Simulation summary

Calculations on La2FeCoGe2C in Cm with r2SCAN meta-GGA yield a nearest neighbours (Co–C) of 1.79 Å, a nearest neighbours (Fe–C) of 1.79 Å, a nearest neighbours (Co–Ge) of 2.39 Å, a nearest neighbours (Fe–Ge) of 2.40 Å and a nearest neighbours (La–C) of 2.75 Å.

Calculations on MgPd4In3 in I4/mmm with r2SCAN meta-GGA yield a mean Bader basin volume (Mg) of 5.7 Å³, a mean Bader basin volume (Pd) of 20.2 Å³ and a mean Bader basin volume (In) of 16.6 Å³.

Calculations on non-crystalline HfYSrOxNy (Hf:Y:Sr = 80:12:8, O:N = 94:6) with r²SCAN+rVV10 (remark: a learned potential made the glass) yield a density of 8.44 g/cm³.

Calculations on Sn2AgPtLa in #129 with r2SCAN meta-GGA yield a states at Fermi level with spin-orbit coupling of 0.35 per eV per atom.

Calculations on TiTeF8 in #14 with r²SCAN+rVV10 yield a formation energy of -2.95 eV/atom.

With r²SCAN+U, we obtain for SrMgCrP2O8 in #2 a field gradient Vzz (Sr) of -6.59 ×10²¹ V/m², a field gradient's asymmetry (Sr) of 0.99, a quadrupole coupling size (Sr) of 48.6 MHz, a highest NQR line (Sr) of 7.42 MHz, a field gradient Vzz (Mg) of -1.75 ×10²¹ V/m² and a field gradient's asymmetry (Mg) of 0.33.

Calculations on C-type Sc2O3 with DFT-LDA yield an isotropic shear modulus of 87.6 GPa, an isotropic Young's modulus of 228 GPa, an isotropic Poisson's ratio of 0.303, an elastic constant C11 of 298 GPa, an elastic constant C12 of 141 GPa and an elastic constant C13 of 141 GPa. When Sc2O3 (Ia-3) is measured, the shear modulus is 90.52 GPa (sonic resonance), the Young's modulus is 221 GPa and the Poisson's ratio is 0.288 (polycrystal, 99.8% dense, ultrasonic pulse-echo).

Calculations on a copper vacancy defect in AlCu2BS4 in #82 (Wyckoff site 2c, atomic coordinates 0, 0.5, 0.25) with HSE06 hybrid DFT yield a transition level above valence band (0/-1) of 0.19 eV and a transition level below conduction band (0/-1) of 2.81 eV.

Calculations on GaTi4SiN2 in #187 with DFT-LDA (remark: doubtful: it includes the strain energy of another functional's geometry) yield a formation energy of -1.48 eV/atom.

Calculations on Al2InLiCl8 in #164 with r²SCAN+rVV10 yield a mean Bader charge (Li) of 0.92 e, a mean Bader charge (In) of 0.85 e, a mean Bader charge (Al) of 2.47 e and a mean Bader charge (Cl) of -0.84 e.

With HSE06 hybrid DFT, we obtain for RuSrO4 in #141 a sizes of the largest moments within atomic spheres (Ru) of 0.82 μB and a sizes of the largest moments within atomic spheres (O) of 0.17 μB.

Calculations on Ge2Sn4SiC in Amm2 (+1.6% uniaxial strain along [100], other dimensions held) with GGA-PBEsol yield a lowest optical phonon at the zone centre (negative if imaginary) of 40.06 cm⁻¹.

Calculations on InNiGe in #216 with HISS yield a density of states within about 0.2 eV of the Fermi level of 0.271 states/eV per atom and a mean Fermi velocity of 11.71 10⁵ m/s.

With r2SCAN meta-GGA, we obtain for Ca2HfZrO6 in R3 a magnetic moment of 0.00 μB/atom.

Calculations on C11H15N5O2 in #2 with HSE06 hybrid DFT yield a calculated least direct gap of 4.42 eV and a calculated band gap with spin-orbit coupling of 4.40 eV.

Calculations on ordered In0.6Ga0.2Al0.2N in #160 with vdW-DF yield an electron effective mass of 0.08 m_e.

With r2SCAN meta-GGA, we obtain for Au2Pd4La in #139 a quadrupole coupling size (Pd) of 167 MHz and a highest NQR line (Pd) of 48.8 MHz.

Calculations on electrons in Hg2CdTe2Se in Cmc21 with r²SCAN with spin–orbit coupling (remark: The undoped crystal's own electrons and holes change the coefficient by 10 μV/K or more up to 10¹⁸ per cm³ at 300 K, up to 10¹⁸ at 600 K and up to 10¹⁹ at 900 K, and the second set's often at heavier doping and lower temperature too. Those values hang on the gap, and on giving electrons and holes the same relaxation time. r2SCAN can close a real gap. HSE06 gives these bands a gap of 0.25 eV) yield a Seebeck coefficient at 900 K (doping 1e+18 per cm³) of -82 μV/K and a Seebeck coefficient at 900 K (doping 1e+19 per cm³) of -94 μV/K.

Calculations on CuPd2Mg6 in #164 with HSE06 hybrid DFT yield a formation energy of -0.41 eV/atom.

With r2SCAN meta-GGA, we obtain for Ta2Ni4O9 in #165 a shear modulus of 75 GPa and a Young's modulus of 200 GPa.

With HSE06 hybrid DFT, we obtain for substitutional barium on the lanthanum site in IrLa in #194 (1 in every 16 substituted) a substitution energy of 1.88 eV.

With HSE03, we obtain for GaBSbAs in #25 a calculated band gap of 0.00 eV.

With r2SCAN meta-GGA, we obtain for IrCoTaMg(111) surface in #216 (Co termination above Ta and, on the other side, Mg termination above Ir) a mean surface energy of 2.33 J/m² and a mean tensile surface stress averaged over directions of 2.2 N/m.

With r2SCAN meta-GGA, we obtain for GaSbO4 in #113 a volume of 10.8 Å³/atom.

With HSE06 hybrid DFT, we obtain for Hf3SiO8 in I-42m a calculated least direct gap of 6.57 eV and a calculated band gap with spin-orbit coupling of 6.31 eV.

Calculations on BiCo4In4Sb3 in #215 (+2% uniaxial strain parallel to [110]) with r2SCAN meta-GGA yield a lowest optical phonon at the zone centre (negative if imaginary) of 56.94 cm⁻¹.

With r²SCAN with HSE06 band edges, we obtain for substitutional nitrogen on the oxygen site in monoclinic TaLaO4 in #14 (atomic position 4e: 0.33, 0.67, 0.95) a transition level above valence band (+3/+2) of 2.05 eV and a transition level below conduction band (+3/+2) of 2.98 eV.

With r2SCAN meta-GGA, we obtain for CuIr2B in #194 an energy above competing phases of 24 meV/atom and a states at Fermi level of 0.38 per eV per atom.

With r²SCAN with spin–orbit coupling, we obtain for SbSiSe3 in #148 a valence spin splitting of 0.00 meV, a valence spin splitting coefficient α of 0.00 eV Å, a conduction spin splitting of 0.00 meV and a conduction spin splitting coefficient α of 0.00 eV Å.

Calculations on MoTiB4 in #71 with r2SCAN meta-GGA yield a shear modulus of 228 GPa, a Young's modulus of 543 GPa, a Poisson ratio of 0.19, a density of 6.04 g/cm³, a hydrostatic bulk modulus of 289 GPa and a universal anisotropy index of 0.20.

With r²SCAN+rVV10, we obtain for Cs4Ge2S7 in #15 a calculated band gap of 3.00 eV.

Calculations on ICl in P21/c with r²SCAN+rVV10 yield a nearest neighbours (I–Cl) of 2.40 Å.